PrNiZn [#189] by r²SCAN -> L* (CIELAB colour) 81, CIELAB a* -5, CIELAB b* 1, chroma (C*ab) 5
ZnInGaO4 [R3m], interstitial Ag by DD-RSH-CAM (remark: further charges may be stable) -> trap level Et − Ev (3+/2+) 0.96 eV, trap depth Ec − Et (3+/2+) 3.51 eV, trap level Et − Ev (2+/1+) 1.44 eV, trap depth Ec − Et (2+/1+) 3.03 eV, trap level Et − Ev (1+/0) 4.44 eV, trap depth Ec − Et (1+/0) 0.03 eV
Hf2Rh3Pd3 [#47] by r²SCAN -> magnetisation μ0M 0.098 T, spin polarization at the Fermi level -1 %
C16H13BrO2S [P-1] by r2SCAN+rVV10 -> electron effective mass along a direction 3° from [01−1] 1.4 m_0, effective electron mass at 8° to the a direction 10 m_0, electron effective mass along a direction 27° from [1−1−1] 31 m_0
Ge2SeS [P21/m] by derived from AMSET without the carriers' screening of phonons (r2SCAN's bands fitted to HSE06's, with spin-orbit coupling), and from the phonons' Boltzmann equation (r2SCAN+rVV10) -> figure of merit zT at 600 K and optimal hole doping, with κl scaled from its 300 K value 0.453
Bi3Ru3O11 [#201] by r²SCAN -> D(EF) 0.21 per eV per atom
Ba2BiScO6 [#225], conduction electrons by r2SCAN with spin–orbit coupling -> maximum power factor divided by relaxation time at room temperature 9.8 ×10¹⁰ W/(m K² s), maximum power factor divided by relaxation time at 600 K 29 ×10¹⁰ W/(m K² s), maximum power factor divided by relaxation time at 900 K 48 ×10¹⁰ W/(m K² s)
MoTiSiGe3 [#5], biaxially strained by -0.75% in the (010) plane by r²SCAN (remark: without LO-TO splitting) -> ω_max(Γ) 369 cm^-1
Ag2HgI4 [I-4], electrons by r2SCAN with spin–orbit coupling -> maximum power factor divided by relaxation time at room temperature 3.5 ×10¹⁰ W/(m K² s), maximum power factor divided by relaxation time at 600 K 9.3 ×10¹⁰ W/(m K² s), maximum power factor divided by relaxation time at 900 K 14 ×10¹⁰ W/(m K² s)
Ho(CH3ON)2(HCO2)3 [#5] by r²SCAN -> shear modulus 16.2 GPa, Young's modulus E 42.9 GPa, transverse contraction ratio 0.32, crystal density 2.66 g/cm^3, bulk modulus of elasticity 38.3 GPa, universal anisotropy 0.68
Ni2MnIn [#225] by RPBE -> E_form -0.1 eV per atom [measured: formation enthalpy -0.254 eV per atom (by direct reaction calorimetry)]
zinc-blende GaSb by r2SCAN with spin–orbit coupling (remark: The undoped crystal's own electrons and holes change the coefficient by 10 μV/K or more up to 10¹⁸ per cm³ at 600 K and up to 10¹⁹ at 900 K, and the second set's often at heavier doping and lower temperature too. Those values, of which some even have their sign reversed, hang on the gap, and on giving electrons and holes the same relaxation time. r2SCAN usually makes a gap too narrow. HSE06 gives these bands a gap of 0.66 eV) -> σ/τ (undoped, 300 K) 0.0025 ×10¹⁸ per Ω m s, σ/τ (undoped, 600 K) 0.12 ×10¹⁸ per Ω m s, σ/τ (undoped, 900 K) 0.72 ×10¹⁸ per Ω m s
SiGe2 [#164] by PET-MAD-S 1.6 (machine-learned potential) -> E_form 0.0 eV per atom
ScIrGa2 [#63], at 3 GPa by r²SCAN -> volume per atom 16 Å^3/atom
CdZn2Se3 [#9] by r2SCAN and r2SCAN+rVV10 -> largest component of the Pockels tensor 3.29 pm/V, max. electro-optic FOM (n³r) 54.1 pm/V, maximum n³r/ε with ε along the applied field 5.62 pm/V
LiPdGaF6 [#163], (10-10) surface plane, terminated by half a layer of Pd2F4 over LiGaF4 by r²SCAN -> change in distance of the outermost Pd atoms from the slab midplane on relaxation -0.57 Å
C12H8N2O4S [#15] by r2SCAN+rVV10 -> number of 2p electrons per nitrogen atom in filled states 1.9, normalized first moment of the occupied N 2p projected density of states about the VBM -8.21 eV, number of 3p electrons per sulfur atom in filled states 3.8, normalized first moment of the occupied S 3p projected density of states about the VBM -2.90 eV
Y5Al2As [#140] by r²SCAN -> unsigned quadrupole coupling constant (QCC) of As 44.6 MHz, highest As NQR frequency 22.3 MHz
RbVP2O7 [#14] by r2SCAN+U -> electron effective mass along the c axis 4.5 m_0, effective mass of electrons along the crystallographic b axis 9.2 m_0
Zn2GaAl8 [#12] by r²SCAN -> volume per atom 16 Å^3/atom
Pr6RuBr10 [#2], (0 1 1) surface plane, terminated by Br over Br (out of PrBr), Br, Pr, Pr (out of PrBr) and PrBr by r2SCAN+rVV10 (remark: 4f levels left out) -> directionally averaged tensile surface stress 0.0 N/m
YPS4 [#142], 600 K by r²SCAN -> phonon thermal conductivity (κph) 0.97 W/(m·K), lattice thermal conductivity κ_pure of isotopically pure material 0.97 W/(m·K), lattice thermal conductivity at a grain size of 100 nm 0.80 W/(m·K), phononic thermal diffusivity 0.56 mm²/s, constant-volume heat capacity 1.73 MJ/(m³ K), mode-heat-capacity-weighted average anharmonic linewidth as a percentage of frequency 6.8
NaBO2 [#167] by r²SCAN -> splitting of the top two valence bands 0.19 eV
Ag3SbS4 [#31] by r²SCAN -> effective mass of electrons 0.15 m_0
Pd5IrTe12 [C2/m] by r2SCAN+rVV10 -> dNN(Ir–Te) 2.65 Å, dNN(Pd–Te) 2.69 Å
Ba2AuIn3Ga4 [#115] by r²SCAN -> average QTAIM charge of Ba 1.25 e, average QTAIM charge of Au -0.95 e, average QTAIM charge of In -0.18 e, average QTAIM charge of Ga -0.25 e
Pd2SeS [Cccm] by r2SCAN+rVV10 -> calculated electronic band gap 0.5 eV
Y2AgF7 [#166], hole carriers by HSE06 with spin–orbit coupling (remark: The holes are so heavy that they may hop rather than move in bands, which the calculation assumes) -> maximum power factor divided by relaxation time at room temperature 4.1 ×10¹⁰ W/(m K² s), maximum power factor divided by relaxation time at 600 K 8.8 ×10¹⁰ W/(m K² s), maximum power factor divided by relaxation time at 900 K 9.8 ×10¹⁰ W/(m K² s)
Ca2PtGe [#11] by r²SCAN -> E_form -0.9 eV per atom
TaB2 deposited on F-terminated diamond (100) by r²SCAN -> interfacial energy σ -1.96 J m-2
In3Ga2Sn2 [#12] by r²SCAN -> number of 4p electrons per gallium atom in filled states 2.0, centroid of the occupied Ga 4p PDOS (EF = 0) -3.73 eV, number of 5s electrons per tin atom in filled states 1.4, centroid of the occupied Sn 5s PDOS (EF = 0) -6.81 eV, number of 5p electrons per tin atom in filled states 2.4, centroid of the occupied Sn 5p PDOS (EF = 0) -3.16 eV
U2Co21B6 [Fm-3m], dilute Al solute by r²SCAN (remark: it replaces Co; with a chemical potential of 0.0 eV for the replaced atom) -> solution energy relative to the elemental solute -1.04 eV